Simulation summary

formula & symmetry & case & theory & remark & result & observed \\
\hline
Ta5VPt2 & P-4m2 & - & DFT (r2SCAN) & - & elastic constant (C11) 463 GPa; elastic constant (C12) 125 GPa; elastic constant (C13) 119 GPa; elastic constant (C33) 450 GPa; elastic constant (C44) 91.0 GPa; elastic constant (C66) 82.8 GPa & - \\
tetragonal HfO2 & - & - & DFT-PBEsol & - & lowest optical phonon at the zone centre (negative if imaginary) 78.07 cm⁻¹; mean electronic relative permittivity 5.178; mean lattice thermal conductivity at 300 K 4.266 W/(m K); lattice thermal conductivity across the c axis at 300 K 4.644 W/(m K); lattice thermal conductivity along the c axis at 300 K 3.510 W/(m K); mean lattice thermal conductivity at 300 K with a single isotope of each element 4.269 W/(m K) & HfO2 (monoclinic, P21/c): thermal conductivity = 1.14 W/(m K), thermal conductivity = 1.67 W/(m K) (311 K); HfO2 (phase not stated): electronic permittivity = 4 (refractive index squared), thermal conductivity = 1.73 W/(m K) (ceramic) \\
tetragonal As2 Ba3 Cr2 O5 Sc2 & I4/mmm, #139 & - & hybrid DFT (HSE06) & - & largest spin moment on one atom 3.594 μB & - \\
Y2AlGe & Amm2 & - & DFT (r2SCAN) & - & shear modulus 55.7 GPa; Young's modulus 135 GPa; Poisson ratio 0.21; density 4.84 g/cm³; hydrostatic bulk modulus 76.6 GPa; universal anisotropy index 0.37 & - \\
trigonal S6 Sn1 Ti1 Zr1 & P3m1, #156 & - & vdW-DF3-opt1 & - & theoretical smallest direct gap 0.541 eV & - \\
Ba2Cu5Zn12 & R-3m & - & DFT (r2SCAN) & - & electrons per atom (filled shells, Ba 5p) 6.0; band centre from the Fermi level (filled shells, Ba 5p) -13.49 eV; electrons per atom (filled shells, Cu 3d) 9.8; band centre from the Fermi level (filled shells, Cu 3d) -3.23 eV; electrons per atom (filled shells, Zn 3d) 10; band centre from the Fermi level (filled shells, Zn 3d) -7.53 eV & - \\
rhombohedral Al1 La2 Ni1 O6 & R-3, #148 & in the ferromagnetic phase & DFT-PBEsol & - & volume 11 Å³ per atom & - \\
orthorhombic Fe1 Ge4 Y2 & Amm2, #38 & - & DFT (r2SCAN) & - & states at the Fermi level per eV per atom of its element (Y 4d) 0.40; states at the Fermi level per eV per atom of its element (Fe 3d) 0.91; states at the Fermi level per eV per atom of its element (Ge 4s) 0.028; states at the Fermi level per eV per atom of its element (Ge 4p) 0.20 & - \\
orthorhombic Ge2 La1 Pt1 & Cmcm, #63 & - & DFT (r2SCAN) & - & plasma frequency 4.24 eV; rms Fermi velocity 6.59 ×10⁵ m/s; resistivity times mean free path 19.1 ×10⁻¹⁶ Ω m²; lowest plasma frequency 2.93 eV; highest plasma frequency 5.01 eV; resistivity times mean free path along best axis 14.4 ×10⁻¹⁶ Ω m² & - \\
Cu3O3F & P-1 & - & hybrid DFT (HSE06) & - & theoretical band gap 1.4 eV & - \\
rhombohedral Sb & R-3m & - & r²SCAN+rVV10, with independent particles & - & film's extinction coefficient k at 193 nm 1.89; film's refractive index n at 193 nm 0.77 & - \\
Th3P4-type Th3As4 & - & - & r²SCAN+rVV10 and r²SCAN & - & mean electronic permittivity 19.94 & - \\
rhombohedral Al1 B2 Ga1 N4 & R3m, #160 & P = 6 GPa & hybrid DFT (HSE06) & - & theoretical band gap 4.0 eV & - \\
YCu2Ge2 & I4/mmm & - & DFT (r2SCAN) & - & vibrational free energy (50 K) 29 meV/atom; vibrational free energy (100 K) 25 meV/atom; vibrational free energy (200 K) 5 meV/atom; vibrational free energy (298 K) -26 meV/atom; vibrational free energy (600 K) -164 meV/atom; vibrational free energy (1000 K) -407 meV/atom & - \\
NiAs-type BaO & - & - & DFT-PBEsol & - & lowest optical phonon at the zone centre (negative if imaginary) 81.00 cm⁻¹ & - \\
monoclinic Ag2 Al3 Ca2 & C2/m, #12 & - & DFT (r2SCAN) & - & permittivity at 633 nm (ε1) -7.6; permittivity at 633 nm (ε2) 17 & - \\
orthorhombic Al3 B2 Mn4 & Cmmm, #65 & - & DFT (r2SCAN) & - & largest atomic moment 2.97 μB; magnetisation 0.00 T; size of the spin polarisation at Fermi level 0.00 %; lead of parallel spins over the best other order -39 meV per magnetic atom & - \\
rhombohedral Al1 Cu1 Sr2 & R3m, #160 & - & r²SCAN+rVV10 & - & permittivity at 633 nm (ε1) -9.7; permittivity at 633 nm (ε2) 5.7 & - \\
hexagonal LaBr3 & - & T = 600 K & r²SCAN+rVV10 & - & frequency below which heat is carried (50%) 41 cm-1; frequency below which heat is carried (90%) 117 cm-1 & - \\
SnGe3O8 & C2 & Sb substituting for Ge (site 2 of 2), 1 in 6 & DFT (r2SCAN) & - & net spin moment of the cell 1 μB; largest spin moment on one atom 0.224 μB & - \\
monoclinic O4 Si1 Sr2 & P21/m, #11 & - & DFT (r2SCAN) & - & shear modulus 28.1 GPa; Young's modulus 74.1 GPa; Poisson ratio 0.32; density 4.28 g/cm³; hydrostatic bulk modulus 63.7 GPa; universal anisotropy index 1.4 & O4 Si1 Sr2 (phase not stated): density = 4.5 g/cm³ \\
orthorhombic Ni5 P2 Pd1 & Immm, #71 & - & DFT (r2SCAN) & - & formation energy -0.4 eV per atom & - \\
orthorhombic Fe1 Gd1 Ni4 & Cmmm, #65 & - & DFT (r2SCAN) & - & bulk modulus 153 GPa & - \\
film of TiB2(10-11) on Nb3Sn(110) & - & - & r²SCAN+rVV10 & - & work of separation 4.58 J/m²; shortest distance across 2.26 Å; contact potential 0.90 eV & - \\
triclinic C6H5FN2 & P-1, #2 & P = 1.5 GPa & r²SCANh & - & theoretical band gap 4.3 eV & - \\
CrB-type ZrSi & - & - & hybrid DFT (HSE06) & - & density of states within about 0.4 eV of the Fermi level 0.263 states/eV per atom & - \\
orthorhombic Mn2B & - & - & DFT (r2SCAN) & In frozen waves, with the same functional and other k-points, the mode nearest to the one at 73 cm⁻¹ lies at 84, so that frequency is doubtful & highest mode slope 4.0 cm-1/GPa; highest mode Gruneisen parameter 1.38; least Gruneisen parameter of modes from 50 cm-1 0.68; bulk modulus 222 GPa & - \\
Ti2RhAl & F-43m & - & DFT (r2SCAN) & - & colour CIELAB (L*) 82; colour CIELAB (a*) -1; colour CIELAB (b*) 8; colour CIELAB (C*) 8 & - \\
NaSbTe2 & R3m & - & rMGGAC & - & theoretical band gap 1.1 eV & NaSbTe2 (alloy, Fm-3m): band gap = 0.47 eV \\
EuY2Si3O10 & P-1 & - & DFT (r2SCAN) & - & energy above hull 0.0 meV/atom; cohesive energy 6.72 eV/atom; density 4.64 g/cm³ & - \\
orthorhombic Ir1 Zn1 Zr2 & Amm2, #38 & - & DFT (r2SCAN) & - & colour CIELAB (L*) 79; colour CIELAB (a*) 1; colour CIELAB (b*) 6; colour CIELAB (C*) 6 & - \\
monoclinic As2 Ge1 O4 & P21/c, #14 & interstitial hydrogen atom, in the growth environment that most promotes this defect & r²SCAN with HSE06 band edges & further charges may be stable & formation energy with Fermi level in mid gap 1.43 eV & - \\